Simulation summary

With r2SCAN, we obtain for LiCaH3 (space group No. 221) a volume of 9.4 Å3/atom.
With r²SCAN+rVV10, we obtain for ZnCN2 (space group I-4m2) a volume of 12.8 Å3/atom. In experiments on ZnCN2 (I-42d), the volume is 13.16 Å³/atom (293 K, diffraction).
Calculations on TaNbC2 (space group P4/mmm) with PBE yield a volume of 11.2 Å3/atom.
With r²SCAN+rVV10, we obtain for spinel mercury chromite a volume of 11.6 Å3/atom. As measured, it has a volume of 11.53 Å³/atom (293 K, diffraction).
With r²SCAN+rVV10, we obtain for NaNdSe2 (space group No. 166) a volume of 26.9 Å3/atom.
Calculations on TlCuZrS3 (space group No. 63) with HSE06 yield a volume of 21.9 Å3/atom.
Calculations on B3 aluminum phosphide ([001] axis strained uniaxially by +0.8%) with PET-OMat-S (machine-learned potential) yield a volume of 21.0 Å3/atom.
With r2SCAN, we obtain for Rh2ZrAl (space group No. 225) a volume of 15.6 Å3/atom.
Calculations on Al2O2ClF (space group No. 11) with vdW-DF-cx yield a volume of 13.4 Å3/atom.
Calculations on CuFeS2 (space group P-1) with r2SCAN yield a volume of 18.3 Å3/atom. In experiments on CuFeS2 (I-42d), the volume is 18.22 Å³/atom (diffraction).
Calculations on MoPt2 (space group No. 71) with EAM (force field) yield a volume of 15.4 Å3/atom. Experiment gives it a volume of 15.06 Å³/atom (diffraction).
Calculations on Ru2CuNi (space group No. 156) with r2SCAN yield a volume of 12.5 Å3/atom.
With r²SCAN+rVV10, we obtain for HfTaTe6 (space group No. 6) a volume of 28.1 Å3/atom.
Calculations on CrB-type calcium monosilicide (8 GPa) with PBE yield a volume of 21.2 Å3/atom. In the lab, CaSi (Cmcm) at ambient pressure shows a volume of 24.22 Å³/atom (diffraction).
Calculations on K2AgTaS4 (space group No. 70) with PBE yield a volume of 29.2 Å3/atom. Experiment gives it a volume of 27.69 Å³/atom (diffraction).
With PBEsol, we obtain for Li2PdGa (space group No. 216) a volume of 13.6 Å3/atom.